Simulation summary

At the HSE06 level, FeGeIrO6 in P-31c shows a sizes of the largest moments within atomic spheres (Fe) of 4.09 μB and a sizes of the largest moments within atomic spheres (Ir) of 0.82 μB. At the HSE06 level, Mg2(O2)F5 in Cmmm shows a sizes of the largest moments within atomic spheres (O) of 0.28 μB. At the HSE06 level, Cs2IrBrCl5 in I4mm shows a sizes of the largest moments within atomic spheres (Ir) of 0.61 μB. At the HSE06 level, MnBO3 in P21/m shows a sizes of the largest moments within atomic spheres (Mn) of 3.33 μB. According to HSE06, CaCu3MnRu3O12 in R-3 has a sizes of the largest moments within atomic spheres (Mn) of 3.50 μB, a sizes of the largest moments within atomic spheres (Ru) of 1.44 μB and a sizes of the largest moments within atomic spheres (Cu) of 0.68 μB. According to HSE06, NaCeMgBr6 in P-31c has a sizes of the largest moments within atomic spheres (Ce) of 0.99 μB. According to HSE06, Sn2MoF8 in P-1 has a sizes of the largest moments within atomic spheres (Mo) of 1.09 μB. According to HSE06, CoPtCrO6 in C2/c has a sizes of the largest moments within atomic spheres (Co) of 3.06 μB, a sizes of the largest moments within atomic spheres (Cr) of 1.84 μB, a sizes of the largest moments within atomic spheres (O) of 0.30 μB and a sizes of the largest moments within atomic spheres (Pt) of 0.21 μB. According to HSE06, Rb3Cu2HgCl9 in P-3m1 has a sizes of the largest moments within atomic spheres (Cu) of 0.67 μB. According to HSE06, BaPaAs2 in R-3m has a sizes of the largest moments within atomic spheres (Pa) of 0.93 μB. According to HSE06, Mg2Mn2Ta2O9 in P-3c1 has a sizes of the largest moments within atomic spheres (Mn) of 4.21 μB. According to HSE06, KAgCo2Cl6 in C2/c has a sizes of the largest moments within atomic spheres (Co) of 2.58 μB. At the HSE06 level, RbCu2ZrCl8 in P-1 shows a sizes of the largest moments within atomic spheres (Cu) of 0.35 μB. At the HSE06 level, Sr2YAgCu2O7 in Ima2 shows a sizes of the largest moments within atomic spheres (Cu) of 0.65 μB and a sizes of the largest moments within atomic spheres (O) of 0.16 μB. At the HSE06 level, NiScTeO6 in P42nm shows a sizes of the largest moments within atomic spheres (Ni) of 0.96 μB. According to HSE06, AgCdFeF6 in P42nm has a sizes of the largest moments within atomic spheres (Fe) of 4.12 μB. According to HSE06, Ni2HTeO6 in P1 has a sizes of the largest moments within atomic spheres (Ni) of 1.70 μB. As measured, FeAsO4 (P21/c) has an ordered moment of 4.01 μB (for Fe, 4.2 K, time-of-flight neutron powder diffraction). At the HSE06 level, FeAsO4 in I-4 shows a sizes of the largest moments within atomic spheres (Fe) of 3.88 μB and a sizes of the largest moments within atomic spheres (O) of 0.12 μB. At the HSE06 level, Sr3Cr2O8 in C2 shows a sizes of the largest moments within atomic spheres (Cr) of 0.77 μB. According to HSE06, LiAg3Ir2O6 in C2/m has a sizes of the largest moments within atomic spheres (Ir) of 0.51 μB. At the HSE06 level, K2CoBr4 in P21/m shows a sizes of the largest moments within atomic spheres (Co) of 2.60 μB. According to HSE06, Sr4LaMn5O13 in Pm has a sizes of the largest moments within atomic spheres (Mn) of 3.23 μB. At the HSE06 level, CsRb2Mn3Cl9 in R-3m shows a sizes of the largest moments within atomic spheres (Mn) of 4.46 μB. At the HSE06 level, NiCo2RhO6 in R3 shows a sizes of the largest moments within atomic spheres (Co) of 2.39 μB, a sizes of the largest moments within atomic spheres (Ni) of 1.58 μB and a sizes of the largest moments within atomic spheres (Rh) of 0.73 μB. According to HSE06, Bi6AtO12 in R-3 has a sizes of the largest moments within atomic spheres (O) of 0.13 μB. At the HSE06 level, LiNiSnO4 in Imma shows a sizes of the largest moments within atomic spheres (Ni) of 0.91 μB. Experiment gives Fe2F5(H2O)2 (phase not stated) an ordered moment of 3.8 μB (for Fe, 4.2 K, Fe2+, neutron powder diffraction). According to HSE06, Fe2F5·2H2O in C2/c has a sizes of the largest moments within atomic spheres (Fe) of 4.12 μB and a sizes of the largest moments within atomic spheres (F) of 0.11 μB. At the HSE06 level, Ba4Y2Cu5PdO14 in Pmmm shows a sizes of the largest moments within atomic spheres (Cu) of 0.69 μB, a sizes of the largest moments within atomic spheres (Pd) of 0.39 μB and a sizes of the largest moments within atomic spheres (O) of 0.27 μB. At the HSE06 level, Sr12Mn6O23 in P-1 shows a sizes of the largest moments within atomic spheres (Mn) of 3.17 μB. According to HSE06, CsF2 in I4/mmm has a sizes of the largest moments within atomic spheres (F) of 0.48 μB. According to HSE06, Ba3CoO4 in C2/c has a sizes of the largest moments within atomic spheres (Co) of 2.37 μB and a sizes of the largest moments within atomic spheres (O) of 0.15 μB. According to HSE06, W6PCl17 in C2 has a sizes of the largest moments within atomic spheres (W) of 1.10 μB.